Calculated properties

[r²SCAN shifted to the HSE06 gap] La2ScInO6 (P21/c): index of refraction at 589 nm almost perpendicular to the ab-plane = 2.04, nb(589 nm) = 2.07, n (λ = 589 nm, E at 4° to a) = 2.08
[DFT-PBEsol] Zr5Pb3O (P63/mcm): shear modulus G = 58 GPa, tensile modulus = 150 GPa
[DFT-r2SCAN] CaY2Pd (P4/mmm): ħω_p (intraband, unscreened) = 3.94 eV, minimum unscreened plasma energy over polarizations = 3.68 eV, ħω of the lowest plasmon = 6.05 eV, quasi-static Q_LSPR (−ε1/ε2) at 633 nm = 0.57, solar absorptivity of the opaque material = 40 %, visible transmittance T_vis at a film thickness of 10 nm = 42 %
[r²SCAN+U] YFeTeO6 (P-31c), absolute temperature 300 K: lattice heat conductivity = 9.5 W m-1 K-1, isotope-pure lattice thermal conductivity (LTC) = 9.5 W m-1 K-1, κph with boundary scattering for 100 nm grains = 5.9 W m-1 K-1, lattice thermal diffusivity (D_lat) = 3.8 mm²/s, constant-volume volumetric heat capacity ρc_v = 2.48 MJ/(m³ K), anharmonic linewidth/frequency (heat-capacity-weighted, %) = 1.3
[DFT-r2SCAN] CaCuO2 (Cmmm), +3% biaxial strain in the (010) plane: average DOS within approximately ±0.2 eV of the Fermi level = 0.274 states/eV per atom, strain energy = 17.89 meV atom⁻¹, average in-plane stress (tensile positive) = 7.776 GPa
[DFT-r2SCAN] ErSi on Si(001), with segregated Pd: interfacial energy = 0.69 J/m2
[DFT-HSE06] Ag2B2STe2Se (C2): calculated energy band gap = 1.59 eV
[DFT-r2SCAN] HfCo2Zn (P4/mmm): Co quadrupolar coupling magnitude = 27.1 MHz, highest nuclear quadrupole resonance frequency of cobalt = 5.75 MHz, Vzz at the Zn nucleus = 2.95 ×10²¹ V/m², electric field gradient asymmetry η at the zinc nucleus = 0.00, Zn quadrupolar coupling magnitude = 8.71 MHz, highest nuclear quadrupole resonance frequency of zinc = 2.61 MHz
[PET-MAD-S 1.6+D3(BJ) (machine-learned potential)] wurtzite MgTe (P63mc), at 1 GPa: atomic volume = 32.3 Å^3/atom [observed: MgTe (P63mc) at ambient pressure: volume 32.42 Å³/atom (diffraction)]
[r²SCAN+rVV10 with HSE06 band edges] TeSe5 (C2), iodine on the selenium site (I_Se), Wyckoff 4c, x = 0.11, y = 0.61, z = 0.34, in the chemical potential limit that most favors the defect: defect formation energy ΔHD,q (q = +1, EF = EV) = 1.18 eV, defect formation energy ΔHD,q (q = 0, EF = EV) = 2.02 eV, defect formation energy ΔHD,q (q = -1, EF = EV) = 2.94 eV, defect formation energy ΔHD,q (q = -2, EF = EV) = 4.34 eV, defect formation energy ΔHD,q (q = -3, EF = EV) = 5.36 eV
[DFT-r2SCAN] Y3AgSnS7 (P63): bulk-to-shear modulus ratio = 2.29, compressional wave velocity = 4.48 km/s, vt = 2.36 km/s, average speed of sound = 2.64 km/s, characteristic Debye temperature Θ = 282 K, theoretical minimum κL = 0.66 W m-1 K-1
[DFT-r2SCAN] LaCo2Al10 (Cmcm): L* value = 82, a* = 1, CIELAB yellow-blue coordinate b* = 1, CIE 1976 a,b chroma = 2